PBE run on GaNaSi2 [I-42d, No. 122] finished: volume = 20.1 Å³/atom
r²SCAN+rVV10 run on CdCs2F6Pb [Fm-3m, No. 225] finished: net moment = 0.00 μB/atom
r²SCAN+rVV10, from the optical spectrum run on thallium antimonide (TlSb) [Pm-3m, No. 221] finished: plasma energy of the free electrons = 8.74 eV
r2SCAN run on CdZr3 [P4/mmm, No. 123] finished: density = 7.09 g/cm³, energy above competing phases = 14 meV/atom, cohesive energy = 4.62 eV/atom, states at Fermi level = 0.91 per eV per atom
r2SCAN run on EuO6TaTi [P312, No. 149] (remark: the magnetic order is undecided) finished: largest atomic moment = 5.97 μB, magnetisation = 0.61 T, lead of parallel spins over the best other order = 0.0 meV per magnetic atom
r²SCAN+U run on cobalt metasilicate (CoSiO3) [P21, No. 4] finished: density = 3.40 g/cm³, energy above competing phases = 22 meV/atom; vs observed: CoSiO3 (orthopyroxene, Pbca): density = 4.222 g/cm³
r2SCAN run on YNiC [P42/mmc] finished: theoretical band gap = 0.00 eV
rev-vdW-DF2 run on SnHfO3 [R-3], sheet, 2 layers finished: cleavage energy = 0.19 J/m2
r2SCAN run on AlK3Nb2O8 [P-3m1, No. 164] finished: theoretical band gap = 5.07 eV
r2SCAN run on CoIr6Ta [Fm-3m, No. 225] finished: density = 20.25 g/cm³, energy above competing phases = 77 meV/atom, cohesive energy = 7.23 eV/atom, states at Fermi level = 0.64 per eV per atom
r²SCAN+U run on NaNi2O4 [P2/m, No. 10] finished: energy of formation = -1.02 eV/atom
r²SCAN with spin-orbit coupling run on Pb2InSe2Cl [P3m1] finished: share of the conduction edge's spins on one axis in r2SCAN = 50 %, spin splitting at the conduction edge in r2SCAN = 184 meV, share of the valence edge's spins on one axis in r2SCAN = 50 %, spin splitting at the valence edge in r2SCAN = 70 meV, Rashba coefficient of the conduction edge in r2SCAN = 2.70 eV Å
r²SCAN+rVV10 run on Br2CLa2 [P-3m1, No. 164] finished: density = 5.29 g/cm³, cohesive energy = 5.22 eV/atom
HSE06 with spin-orbit coupling run on SrCaZnBiAs [Ima2] finished: Rashba coefficient of the valence edge in HSE06 = 0.60 eV Å, overall share of the conduction edge's spins on one axis in HSE06 = 97 %, excess of the least direct gap over the band gap with spin-orbit coupling in HSE06 = 0.44 eV, overall share of the valence edge's spins on one axis in HSE06 = 60 %, valley splitting of the valence edge in HSE06 = 0.000 meV
HSEsol run on 2H-silver aluminate, H_i^× defect, 32-atom host supercell finished: theoretical gap between filled and empty levels = 0.000 eV
r²SCAN+rVV10 run on AcLa2Tl [P42/mmc, No. 131] finished: theoretical band gap = 0.00 eV
PBE run on B6GdV2 [P6/mmm, No. 191] finished: net moment = 0.00 μB/atom
WC run on Al3As2P [P3m1, No. 156], ε_biax = +2% in the (10-10) plane finished: hole mass (harmonic mean over directions) = 0.264 m_e
r2SCAN run on BaTl2 [P63/mmc] finished: energy of formation = -0.51 eV/atom
r2SCAN run on AgBiEu [P63/mmc, No. 194] finished: density = 9.07 g/cm³, energy above competing phases = 11 meV/atom, cohesive energy = 3.13 eV/atom, states at Fermi level = 0.13 per eV per atom
r2SCAN run on CaPd6Al [P4/mmm] finished: theoretical band gap = 0.00 eV
r²SCAN+U run on MnReO4 [P-1] finished: largest atomic moment = 4.04 μB, magnetisation = 0.00 T, lead of parallel spins over the best other order = -43.5 meV per magnetic atom
r²SCAN+U run on vanadium(II) fluoride (VF2) [P-31m, No. 162] finished: density = 4.05 g/cm³, energy above competing phases = 20 meV/atom; vs observed: VF2 (tetragonal, P42/mnm): density = 3960 kg/m³
WC run on Ca2N [R-3m], at 3 GPa finished: density of states within about 0.2 eV of the Fermi level = 0.314 states/eV per atom, mean Fermi velocity = 4.347 10⁵ m/s
PBE+D3(BJ) run on HfSTe [P3m1, No. 156], nanosheet, 4 ML finished: cleavage energy = 0.46 J/m2
r2SCAN run on LiRhSi [Pnma, No. 62], non-spin-polarized finished: shear modulus = 57 GPa, Young's modulus = 147 GPa
r2SCAN run on CuInNi3Tb [R3m, No. 160] finished: density = 9.80 g/cm³, energy above competing phases = 14 meV/atom, states at Fermi level = 0.73 per eV per atom
r2SCAN run on CdPd [P4/mmm, No. 123] finished: volume = 17.1 Å³/atom; vs observed: volume = 16.64 Å³/atom (diffraction)
PBE run on strontium hafnate (SrHfO3) [Cmcm, No. 63] (remark: doubtful: it includes the strain energy of another functional's geometry) finished: energy of formation = -3.47 eV/atom; vs observed: SrHfO3 (monoclinic): formation enthalpy = -1827 kJ/mol
r²SCAN+rVV10 run on Cr2F9Li7O2 [C2/m, No. 12] finished: energy of formation = -2.99 eV/atom
r2SCAN run on Li2P2V [P-3m1, No. 164] finished: volume = 14.8 Å³/atom
PBE+D3(BJ) run on β-indium monoselenide [P63/mmc, No. 194], nanosheet, 3 ML finished: cleavage energy = 0.30 J/m2